DFT results

r2SCAN run on BaInSn in No. 194 finished: V/N = 35.1 A^3/atom
r2SCAN run on Pt₂Si₃ in No. 194 finished: V/N = 15.9 A^3/atom
r2SCAN run on Cu₃As in No. 164 finished: V/N = 13.8 A^3/atom; vs observed: Cu3As (P-3c1): volume 13.48 Å³/atom (diffraction)
MACE-MPA-0 (machine-learned potential) run on Cu₂Zn₂Ge in No. 164 finished: V/N = 15.2 A^3/atom
LAK run on Zr₂Ta₃Cr in No. 166 finished: V/N = 19.8 A^3/atom
HSE06 run on Mg₄Sn₃ in No. 71, under an applied pressure of 2 GPa finished: V/N = 22.5 A^3/atom
r2SCAN run on Y₅Pt₂O₁₂ in No. 12 finished: V/N = 13.3 A^3/atom
r²SCAN+rVV10 run on YMg₃AsP₂ in No. 62 finished: V/N = 22.5 A^3/atom
PET-OMat-S (machine-learned potential) run on ScZnGa in No. 189 finished: V/N = 17.7 A^3/atom
r2SCAN run on YZn2Al3 in C2/m finished: V/N = 17.8 A^3/atom
LDA run on Bi₄SOSe₂Cl₄ in No. 8, uniaxially strained by +1.5% along [001] finished: V/N = 25.3 A^3/atom
r²SCAN+D3(BJ) run on pentaerythritol (C₅H₁₂O₄), under an applied pressure of 6 GPa finished: V/N = 6.2 A^3/atom; vs observed: C5H12O4 (I-4) at ambient pressure: volume 7.49 Å³/atom (15 K, diffraction)
r2SCAN run on Ag₅Ge in No. 12 finished: V/N = 17.3 A^3/atom
r2SCAN run on Ba₂Rh₂Zn₃ in No. 12 finished: V/N = 22.7 A^3/atom
CHGNet 0.3.0+D3(BJ) (machine-learned potential) run on TaNO in C2/m finished: V/N = 13.5 A^3/atom; vs observed: volume 13.51 Å³/atom (diffraction)
r2SCAN run on TiSi₂O₆ in No. 5 finished: V/N = 14.2 A^3/atom
PBEsol run on Sr₄Pd₈Bi₃Sb in No. 42, (010) plane strained biaxially by +3% finished: V/N = 24.3 A^3/atom
r2SCAN run on Ga₂Si₂O₇ in No. 12 finished: V/N = 10.4 A^3/atom
SOGGA run on CuGe2Sb3 in Cm finished: V/N = 27.1 A^3/atom
BEEF-vdW run on Fe₂Ga₂Se₅ in No. 164 (remark: not the ground state) finished: V/N = 23.6 A^3/atom
MS1 run on BeAg₂SnS₄ in No. 121 finished: V/N = 21.3 A^3/atom
PBE run on CsCl-type CsAu finished: V/N = 41.8 A^3/atom; vs observed: volume 38.60 Å³/atom (293 K, diffraction)
r2SCAN run on La₂Cu₁₅Ag₂ in No. 166 finished: V/N = 14.6 A^3/atom
r²SCAN+rVV10 run on Ca₃CdCl₈ in No. 166 finished: V/N = 26.7 A^3/atom